PBE+D3(BJ) run on brucite (H2MgO2) finished: calculated bandgap energy = 4.49 eV
r2SCAN+D4 run on monoclinic As2S2Se (P21) finished: mass per unit volume = 3.77 g/cm3
HSE06 hybrid DFT run on Cs2ThF6 (Fm-3m) finished: calculated min. direct gap = 8.17 eV, mass per unit volume = 4.32 g/cm3, decomposition energy (negative if stable) = 124 meV per atom
HSE06 hybrid DFT run on orthorhombic SnSr2 (Pnma) finished: calculated min. direct gap = 0.53 eV
HSE (33% exact exchange) defect energies in mass action run on Be-doped GaAs (10^18.36 cm⁻³) grown at 500 °C with an anion share of 0.57 (remark: an upper limit) finished: log10 of the compensating charge density in cm⁻³ = 12
r2SCAN+D4 run on triclinic F2Hg5O4 (P-1), spin polarization neglected finished: mass per unit volume = 10.29 g/cm3
DFT (PBE) run on wurtzite BN, (10-10) plane strained biaxially by -1.2% finished: volume = 5.8 Å³/atom [observed: unstrained BN (F-43m): volume = 5.91 Å³/atom (diffraction)]
r2SCAN meta-GGA run on KH2PO3S (Cm) finished: magnetic moment per atom = 0.00 μB per atom
LAK run on CuAu-ordered Ga0.5Al0.5N, (001) plane strained biaxially by +0.8% finished: calculated bandgap energy = 3.60 eV
PET-MAD corrected by r2SCAN, by classical dynamics run on monoclinic BaNa4O3 (C2/m), element: Na, temperature: 600, vacancies: 2 (remark: the mean slope of a curved Arrhenius plot) finished: activation energy for Na diffusion with 2% Na vacancies from MD with a DFT-corrected potential = 0.56 eV
PBEsol with the coupling to phonons run on cubic AgAlLi2 (F-43m) finished: electronic heat capacity coefficient γel = 4.07 mJ/(mol K²)
at 0 K, the Pockels tensor run on tetragonal Ca2LiO4Sc (I4/mmm) finished: largest clamped electro-optic coefficient = 0.00 pm/V, highest ratio of constant-strain n³r to relative permittivity along the field = 0.00 pm/V, maximum clamped electro-optic figure of merit n³r = 0.0 pm/V